Calculated properties

crystal & space group & case & method & remark & result & experimental value \\
\hline
RbY2TlS4 & P-6m2 & - & PBEsol+SOC & - & directionally averaged hole effective mass (harmonic mean) 0.837 m₀; Voigt–Reuss–Hill shear modulus 27.45 GPa; Young's modulus E in the Hill approximation 69.31 GPa; elastic constant C11 86.35 GPa; elastic constant C12 30.23 GPa & - \\
wurtz-stannite MgCu₂SiSe₄ & - & +4.5% equibiaxial strain in (010) & r2SCAN & - & directionally averaged hole effective mass (harmonic mean) 0.769 m₀; average of the two in-plane principal stresses (tension taken as positive) 4.744 GPa & - \\
TlCaSbBr₆ & P312, #149 & - & vdW-DF3-opt2 & - & directionally averaged hole effective mass (harmonic mean) 1.398 m₀ & - \\
hafnium zirconate & Pm, #6 & periodic 3/3 multilayer & PBEsol & doubtful & directionally averaged hole effective mass (harmonic mean) 3.070 m₀ & - \\
CdLi₂SiTe₄ & I4̄2m, #121 & - & TASK & doubtful & directionally averaged hole effective mass (harmonic mean) 1.043 m₀ & - \\
CaSe₃ & Cmcm, #63 & - & HSE06 & - & directionally averaged hole effective mass (harmonic mean) 0.355 m₀ & - \\
Mg₃Cd₃S₄Se₂ & P3m1, #156 & +1.5% equibiaxial strain in (0001) & r2SCAN & - & directionally averaged hole effective mass (harmonic mean) 0.540 m₀; strain energy E_s 2.979 meV atom⁻¹; average of the two in-plane principal stresses (tension taken as positive) 1.334 GPa & - \\
Y3GaSe6 & Cmc21 & - & PBEsol & doubtful & directionally averaged hole effective mass (harmonic mean) 0.406 m₀ & - \\
BeAlGaTe₃Se & P1, #1 & - & PBEsol & - & directionally averaged hole effective mass (harmonic mean) 0.273 m₀; Voigt–Reuss–Hill shear modulus 25.57 GPa; Young's modulus E in the Hill approximation 63.30 GPa; largest normal-mode wavenumber at the simulation cell's Brillouin-zone center 472.6 cm⁻¹; mixing enthalpy with respect to P1 BeAl₂Te₃Se and P1 BeGa₂Te₃Se 1.951 meV atom⁻¹; Poisson's ratio from the Hill-averaged bulk and shear moduli 0.238 & - \\
ZnAsP & I2₁2₁2₁, #24 & - & vdW-DF3-opt2 & - & directionally averaged hole effective mass (harmonic mean) 0.217 m₀ & - \\
elemental bromine & Pbcm, #57 & - & rVV10 & - & directionally averaged hole effective mass (harmonic mean) 1.950 m₀ & - \\
MgHg2Zn2Te5 & C222 & - & r2SCAN & - & directionally averaged hole effective mass (harmonic mean) 0.187 m₀; ΔE relative to the I4̄m2 configuration 0.832 meV atom⁻¹ & - \\
RbKNaP & F4̄3m, #216 & - & r2SCAN & - & directionally averaged hole effective mass (harmonic mean) 0.536 m₀ & - \\
WSe2 & P-6m2 & +3% biaxial strain in the (0001) plane, other dimensions held & rev-vdW-DF2 & - & directionally averaged hole effective mass (harmonic mean) 0.855 m₀; strain energy E_s 24.41 meV atom⁻¹; average of the two in-plane principal stresses (tension taken as positive) 5.866 GPa & WSe2 (single layer, P63/mmc): hole mass = 0.54 m_e (monolayer, film, ARPES) \\
CsRbCa₂As₂ & P4mm, #99 & - & AM05 & - & directionally averaged hole effective mass (harmonic mean) 0.893 m₀ & - \\
Zn₂PtO₄ & Cmmm, #65 & - & PBEsol & doubtful & directionally averaged hole effective mass (harmonic mean) 1.016 m₀ & - \\
HfSi₂C₃ & P3m1, #156 & - & r2SCAN & - & directionally averaged hole effective mass (harmonic mean) 2.046 m₀ & - \\
NaYbSe₂ & P6₃/mmc, #194 & - & r2SCAN & - & directionally averaged hole effective mass (harmonic mean) 0.460 m₀ & - \\
C₇H₈O₂Te & P1̄, #2 & - & HSE06+D3(BJ) & doubtful & directionally averaged hole effective mass (harmonic mean) 2.129 m₀ & - \\
CH₄N₂Se & Pmc2₁, #26 & constrained to the CH₄N₂S lattice & TASK & doubtful: a control may not isolate what it is meant to, or may not be quite as described & directionally averaged hole effective mass (harmonic mean) 1.091 m₀ & - \\
CsO₂Cl & C2/c, #15 & - & GAM & - & directionally averaged hole effective mass (harmonic mean) 3.397 m₀ & - \\
InAl₂As₃ & Cm, #8 & - & r2SCAN & - & directionally averaged hole effective mass (harmonic mean) 0.232 m₀ & - \\
Ge₂SSe & Pmn2₁, #31 & +0.8% equibiaxial strain in (010) & MS2 & doubtful & directionally averaged hole effective mass (harmonic mean) 0.391 m₀ & - \\
Mg₂SiGeO₆ & P1, #1 & -1.5% [001] uniaxial strain & r2SCAN & doubtful & directionally averaged hole effective mass (harmonic mean) 1.670 m₀ & - \\